DFT results

compound	space group	theory	remark	result	measured
RbInH$_{4}$	I4$_{1}$/a	PBEsol	-	calculated least direct gap 3.98 eV	-
BaNd$_{2}$PtO$_{5}$	P4/mbm	HSE06	4f levels left out	calculated least direct gap 3.95 eV	-
Ba$_{2}$PdThO$_{6}$	Fm-3m	HSE06	-	calculated least direct gap 3.66 eV; density 7.73 g/cm³	-
Li$_{2}$CrO$_{4}$ (lithium chromate)	I-42d	HSE06	-	calculated least direct gap 4.09 eV	-
Tl$_{2}$O (thallium(I) oxide)	R-3m	HSE06	-	calculated least direct gap 0.92 eV	-
K$_{2}$CrF$_{6}$ (potassium hexafluorochromate(IV))	P6$_{3}$mc	r2SCAN+rVV10	-	calculated least direct gap 0.85 eV	-
triclinic H₂IBrO₂	P1	r2SCAN+D4	-	calculated least direct gap 2.14 eV	-
Bi$_{2}$Ge$_{3}$Te$_{6}$	R-3m	HSE06	-	calculated least direct gap 0.93 eV	band gap 0.24 eV (0 K, intrinsic conductivity against temperature)
InHfF$_{7}$	Amm2	HSE06	-	calculated least direct gap 7.28 eV	-
Na2LiAlH6	Fm-3m	r2SCAN	-	calculated least direct gap 3.50 eV	-
Pb$_{2}$MgF$_{6}$	Imm2	HSE06	-	calculated least direct gap 6.31 eV; density 7.17 g/cm³	-
rhombohedral sodium azide	-	r2SCAN	-	calculated least direct gap 4.97 eV	-
PdBrCl	P3m1	HSE06	-	calculated least direct gap 2.37 eV	-
BePdF$_{4}$	C2/c	HSE06	-	calculated least direct gap 3.85 eV	-
AgAu$_{3}$Br$_{4}$	P222	vdW-DF-cx	-	calculated least direct gap 1.22 eV	-
tetragonal TlS	I4/mcm	r2SCAN	-	calculated least direct gap 1.31 eV	TlS (α-NaFeO2 type, R-3m): optical gap 1.0 eV (normal conditions, approximate, optical absorption)